Calculated properties

According to SevenNet-l3i5 (machine-learned potential), Sr2ZnO3 (Immm, orthorhombic) (remark: without LO-TO splitting) has a highest optical phonon frequency at Γ of 504 cm-1.

According to r2SCAN+U, Fe3B7O13Cl (R3c, rhombohedral) (remark: without LO-TO splitting) has a highest optical phonon frequency at Γ of 1370 cm-1.

According to PBEsol, K2TaBiO6 (Fm-3m, cubic) (remark: without LO-TO splitting) has a highest optical phonon frequency at Γ of 823 cm-1.

According to r2SCAN, BaMgIn2 (Fm-3m, cubic) (remark: without LO-TO splitting) has a highest optical phonon frequency at Γ of 132 cm-1.

According to PBEsol, Nb6MoZn (I4/mmm) (remark: without LO-TO splitting) has a highest optical phonon frequency at Γ of 228 cm-1.

At the HSE06 level, MgLi2SnTe4 (I-4, tetragonal) (at 3 GPa) (remark: without LO-TO splitting) shows a highest optical phonon frequency at Γ of 381 cm-1.

According to r2SCAN, SrGa4S7 (Pmn2_1, orthorhombic) (remark: without LO-TO splitting) has a highest optical phonon frequency at Γ of 423 cm-1.

At the MACE-MPA-0 (machine-learned potential) level, CaMg2Se3 (Immm, orthorhombic) (remark: without LO-TO splitting) shows a highest optical phonon frequency at Γ of 224 cm-1.

At the r2SCAN+rVV10 level, Ba3Sb2 (P-3m1, trigonal) (remark: without LO-TO splitting) shows a highest optical phonon frequency at Γ of 115 cm-1.

At the PET-OMat-S (machine-learned potential) level, BaRuTe (P-6m2, hexagonal) (remark: without LO-TO splitting) shows a highest optical phonon frequency at Γ of 206 cm-1.

At the r2SCAN level, RbOsF6 (R-3m, rhombohedral) (remark: has imaginary modes; without LO-TO splitting) shows a highest optical phonon frequency at Γ of 680 cm-1.

In the lab, unstrained MgSiO3 (Pbca) shows a highest zone-centre phonon of 1152 cm⁻¹ (60 K, polarised infrared reflectance). According to r2SCAN, orthoenstatite MgSiO3 (under +1.5% shear between [010] and [001]) (remark: without LO-TO splitting) has a highest optical phonon frequency at Γ of 1151 cm-1.

At the r2SCAN level, C36 HfZn2 (remark: without LO-TO splitting) shows a highest optical phonon frequency at Γ of 273 cm-1.

At the r2SCAN level, Ru2Ge3 (P-4c2) (remark: without LO-TO splitting) shows a highest optical phonon frequency at Γ of 323 cm-1.

At the r2SCAN level, cubic HfV2O7 (Pa-3, cubic) (remark: without LO-TO splitting) shows a highest optical phonon frequency at Γ of 1055 cm-1.

According to r2SCAN+U+rVV10, Rb2MnBr4 (I4/mmm, tetragonal) (remark: without LO-TO splitting) has a highest optical phonon frequency at Γ of 185 cm-1.

At the rVV10 level, MnTeF (P3m1, trigonal) (remark: not the ground state; without LO-TO splitting) shows a highest optical phonon frequency at Γ of 255 cm-1.

According to PBEsol+D3(BJ), CNH6F (R3m, rhombohedral) (remark: without LO-TO splitting) has a highest optical phonon frequency at Γ of 3014 cm-1.

At the PBEsol level, RbLi2YCl6 (R-3, rhombohedral) (remark: without LO-TO splitting) shows a highest optical phonon frequency at Γ of 323 cm-1.

According to r2SCAN, Dy(SeO3)Cl (Pnma, orthorhombic) (remark: without LO-TO splitting) has a highest optical phonon frequency at Γ of 877 cm-1.

According to r2SCAN, YBO2Se (Cmc2_1, orthorhombic) (remark: without LO-TO splitting) has a highest optical phonon frequency at Γ of 1497 cm-1.

According to r2SCAN, Hg3BiClI2 (Pm, monoclinic) (remark: without LO-TO splitting) has a highest optical phonon frequency at Γ of 193 cm-1.

According to r2SCAN, Lu3Ga5O12 garnet (remark: without LO-TO splitting) has a highest optical phonon frequency at Γ of 763 cm-1.

At the PET-OMat-S (machine-learned potential) level, MgTi2Pt2 (Immm, orthorhombic) (remark: without LO-TO splitting) shows a highest optical phonon frequency at Γ of 371 cm-1.

At the PET-OMat-S (machine-learned potential) level, SrPdSb (P63/mmc) (remark: without LO-TO splitting) shows a highest optical phonon frequency at Γ of 183 cm-1.

At the MACE-MPA-0 (machine-learned potential) level, Co5Al4Ge (P4/mmm, tetragonal) (ε_[001] = -0.5%, uniaxial) (remark: without LO-TO splitting) shows a highest optical phonon frequency at Γ of 379 cm-1.

At the PET-OMAD-S (machine-learned potential) level, InY4Zn2Al (R-3m, rhombohedral) (remark: without LO-TO splitting) shows a highest optical phonon frequency at Γ of 256 cm-1.

At the SOGGA11 level, Zr2As (I4/mmm, tetragonal) (at 4 GPa) (remark: without LO-TO splitting) shows a highest optical phonon frequency at Γ of 270 cm-1.

According to PET-OMat-S (machine-learned potential), MoRu2Ni2 (I4mm, tetragonal) (remark: without LO-TO splitting) has a highest optical phonon frequency at Γ of 239 cm-1.

According to r2SCAN, Ti2Pt2Ni2InAl (P-4m2) (+0.5% uniaxial strain along [001]) (remark: without LO-TO splitting) has a highest optical phonon frequency at Γ of 328 cm-1.

At the r2SCAN+rVV10 level, rock-salt LaAs (Fm-3m, cubic) (remark: without LO-TO splitting) shows a highest optical phonon frequency at Γ of 125 cm-1.

At the r2SCAN+rVV10 level, ZnBeTe2 (Pna2_1, orthorhombic) (remark: without LO-TO splitting) shows a highest optical phonon frequency at Γ of 465 cm-1.